Simulation summary

Within r2SCAN+U, CePO4 [P21/c] is found to have a ⟨V_Bader⟩(Ce) of 17.0 Å3, a ⟨V_Bader⟩(P) of 2.7 Å3 and a ⟨V_Bader⟩(O) of 14.0 Å3.
Experiment gives V3Pd (Pm-3n) a volume of 14.07 Å³/atom (diffraction). A15 V₃Pd was studied in r²SCAN, where its cell volume per atom equals 14 Å³/atom.